r²SCAN+U predicts that CrYSbO<sub>6</sub> in P-31c, no. 163 has a volume of 12.2 Å³ per atom.
r²SCAN gives ZrSn<sub>2</sub>O<sub>4</sub> in P4<sub>2</sub>/mbc, no. 135 a volume of 17.4 Å³ per atom.
r²SCAN gives Ti3Ru2Au in P4/mmm a volume of 15.3 Å³ per atom.
r²SCAN gives Ga<sub>2</sub>Ti<sub>6</sub>C in Fm-3m, no. 225 a volume of 15.2 Å³ per atom.
DFT-LDA gives InBiS<sub>3</sub> in Cm, no. 8 a volume of 22.8 Å³ per atom.
r²SCAN predicts that Mn<sub>11</sub>Nb<sub>2</sub>Hf<sub>6</sub> in P-6m2, no. 187 has a volume of 16.3 Å³ per atom.
HSE predicts that hematite (Fe<sub>2</sub>O<sub>3</sub>) has a volume of 10.0 Å³ per atom. As measured, Fe2O3 (R-3c) has a volume of 10.04 Å³/atom (diffraction).
r²SCAN+rVV10 predicts that ZnMn<sub>7</sub>N<sub>2</sub> in P4/mmm, no. 123 has a volume of 12.0 Å³ per atom.
GGA-PBEsol gives AuPd<sub>2</sub>Pt in P4/mmm, no. 123 (+3% (001) biaxial strain) a volume of 15.4 Å³ per atom.
SevenNet-0 (machine-learned potential) predicts that Ge<sub>2</sub>SeTe in Cm, no. 8 (-1.5% (001) biaxial strain) has a volume of 26.3 Å³ per atom.
SevenNet-0 (machine-learned potential) predicts that Ir<sub>2</sub>LiSi in Fm-3m, no. 225 has a volume of 12.3 Å³ per atom.
r²SCAN+U+rVV10 predicts that Cr<sub>18</sub>Si<sub>5</sub>O<sub>33</sub>(CH<sub>3</sub>)<sub>5</sub>(BO<sub>3</sub>) in R3, no. 146 has a volume of 11.1 Å³ per atom.